DFT results

| Formula | Space group | Case | experiment | Functional | Result |
|---|---|---|---|---|---|
| In₃GaP₂Sb₂ | P1 | As at the Sb position (site 2 of 2), 1/8 substitution | - | r²SCAN | lattice constant a 4.285 Å; lattice constant b 7.481 Å; lattice constant c 7.483 Å; mean distance from the doped site to its 4 nearest neighbours 2.626 Å; change in volume per atom -1.303 % |
| CdZn₃Se₄ | P-4m2 | - | - | HSE | lattice constant a 4.096 Å; lattice constant c 11.69 Å; density 5.285 g/cm³; mean distance to the nearest neighbour 2.497 Å; shortest distance from Se to its first shell of neighbours 2.476 Å; longest distance from Se to its first shell of neighbours 2.635 Å |
| MgLa₂Rh₃Ga₄ | P-4m2 | - | - | r²SCAN | lattice constant a 4.176 Å; lattice constant c 11.21 Å; density 7.558 g/cm³; mean distance to the nearest neighbour 2.690 Å; mean distance from Rh to its 5 nearest neighbours 2.592 Å |
| Ga₇P₄Sb₃ | R3m | - | - | r²SCAN | lattice constant a 4.063 Å; lattice constant c 69.85 Å; density 4.875 g/cm³; mean distance to the nearest neighbour 2.429 Å; shortest distance from Sb to its first shell of neighbours 2.558 Å; longest distance from Sb to its first shell of neighbours 2.657 Å |
| Ru₂CuAl₆ | C2/m | at p = 10 GPa | - | r²SCAN | lattice constant a 8.808 Å; lattice constant b 3.079 Å; lattice constant c 9.219 Å; density 6.056 g/cm³; mean distance to the nearest neighbour 2.528 Å; shortest distance from Ru to its first shell of neighbours 2.533 Å |
| MgHgZnTe₃ | P2 | - | - | HSE | lattice constant a 4.410 Å; lattice constant b 10.15 Å; lattice constant c 4.411 Å; density 6.398 g/cm³; mean distance to the nearest neighbour 2.766 Å; mean distance from Hg to its 4 nearest neighbours 2.862 Å |
| AuSe (gold monoselenide) | C2/m | - | a = 8.355, b = 3.663, c = 6.262 Å (X-ray diffraction, on the paper's own axes) | HSE | lattice constant a 9.786 Å; lattice constant b 3.685 Å; lattice constant c 6.366 Å; cell angle β 102.18 degrees |
| Sc₅PtIn₄ | P4/mmm | - | - | r²SCAN | lattice constant a 3.257 Å; lattice constant c 20.22 Å; density 6.803 g/cm³; mean distance to the nearest neighbour 3.031 Å; shortest distance between two atoms 2.827 Å |